- trigonal MgLaAg2Hg2 (P-3m1): HISS atomic volume 23.6 Å³ per atom
- TaAu2Pd (Pmmn): DFT (PBEsol) atomic volume 16.2 Å³ per atom
- G-phase MnAl12: DFT (r2SCAN) atomic volume 15.9 Å³ per atom
- MnAuSb (F-43m): DFT (r2SCAN) atomic volume 22.0 Å³ per atom; vs experimental value: volume = 21.58 Å³/atom (diffraction)
- tetragonal Ni14GaGe (P4/mmm): DFT (r2SCAN) atomic volume 10.8 Å³ per atom
- monoclinic Sb3AsO6 (P2_1): r2SCAN+rVV10 atomic volume 16.7 Å³ per atom
- tetragonal Rb2BaOsO4 (I-4): DFT (r2SCAN) atomic volume 19.0 Å³ per atom
- tetragonal PdAgAu2 (P4/mmm): DFT (r2SCAN) atomic volume 16.7 Å³ per atom
- trigonal Ti5Cu3Ru2 (P3m1): DFT (PBEsol) atomic volume 14.5 Å³ per atom
- tetragonal UNp3N4 (I4/mmm): DFT (r2SCAN) atomic volume 14.9 Å³ per atom
- rhombohedral SnGeSc4Te8 (R3m): hybrid DFT (HSE06) atomic volume 33.2 Å³ per atom
- tetragonal SrYIn4 (I-4m2): OFR2 atomic volume 28.7 Å³ per atom